* ScTi4N5 (I4/m): r²SCAN ΔE$_{f}$ -2.0 eV/atom
* Co$_{3}$Ge$_{2}$ (P$\bar{6}$m2): r²SCAN ΔE$_{f}$ 0.0 eV/atom
* IrSe2 (Pnma): r²SCAN ΔE$_{f}$ -0.4 eV/atom
* orthorhombic Ag$_{8}$SnSe$_{6}$: r2SCAN0 (remark: it relaxed far from the starting structure) ΔE$_{f}$ -0.3 eV/atom; vs measured: formation enthalpy = -320.4 kJ/mol, or -0.2214 eV/atom (EMF with Ag4RbI5 solid electrolyte)
* Eu$_{2}$GeS$_{4}$ (P2$_{1}$): r²SCAN ΔE$_{f}$ -1.6 eV/atom
* BaSrGe$_{2}$Se$_{4}$ (P2/m): GGA-PBEsol ΔE$_{f}$ -1.0 eV/atom
* SrLaIr (P3m1): LDA+SOC (remark: doubtful: it includes the strain energy of another functional's geometry) ΔE$_{f}$ -0.3 eV/atom
* BaYPd$_{2}$Ga$_{2}$ (P$\bar{3}$m1): PET-MAD-S 1.6 (machine-learned potential) ΔE$_{f}$ -0.8 eV/atom
* hexagonal tungsten bronze-type AlF$_{3}$: r²SCAN ΔE$_{f}$ -3.9 eV/atom; vs measured: AlF3 (R-3c): formation enthalpy = -1505 kJ/mol (298 K)
* Rb$_{3}$Ac$_{2}$BiS$_{6}$ (C2/m): r2SCAN+rVV10 ΔE$_{f}$ -1.8 eV/atom
* La$_{2}$Co$_{12}$Si$_{7}$ (P$\bar{6}$): r²SCAN ΔE$_{f}$ -0.4 eV/atom
* Na$_{2}$Ni$_{3}$Se$_{4}$ (Fmmm): r²SCAN ΔE$_{f}$ -0.6 eV/atom
* Nb$_{2}$MoTc$_{2}$ (P4mm): r²SCAN ΔE$_{f}$ -0.3 eV/atom
* Mg$_{2}$SnSiN$_{4}$ (Pm), periodic 2/2 multilayer: PET-OMAD-S+D3(BJ) (machine-learned potential) ΔE$_{f}$ -0.8 eV/atom
* AuCuAsO$_{4}$ (I$\bar{4}$): GGA-PBEsol ΔE$_{f}$ -0.6 eV/atom
* Ca$_{2}$ScPuO$_{6}$ (P2$_{1}$/c): r²SCAN ΔE$_{f}$ -3.4 eV/atom
* B$_{7}$P$_{2}$Bi$_{3}$Sb$_{2}$ (R3m): PET-MAD-S 1.6 (machine-learned potential) ΔE$_{f}$ 0.4 eV/atom
* Mg$_{2}$PdZn$_{5}$ (I4/mmm): r²SCAN ΔE$_{f}$ -0.2 eV/atom
* CeCr(AsO$_{4}$)$_{2}$ (P$\bar{3}$): r2SCAN+U ΔE$_{f}$ -2.2 eV/atom
* chalcopyrite BeSiN$_{2}$: r²SCAN ΔE$_{f}$ -1.4 eV/atom
* CaCdZn2Te4 (R3m): r2SCAN+D3(BJ)-ATM ΔE$_{f}$ -0.7 eV/atom
* NiAs-type SnCu: BEEF-vdW ΔE$_{f}$ 0.0 eV/atom
* K2CeSc2S6 (C2/m): r2SCAN+rVV10 ΔE$_{f}$ -2.0 eV/atom
* Y$_{2}$ReFe$_{3}$ (R$\bar{3}$m): r²SCAN ΔE$_{f}$ 0.0 eV/atom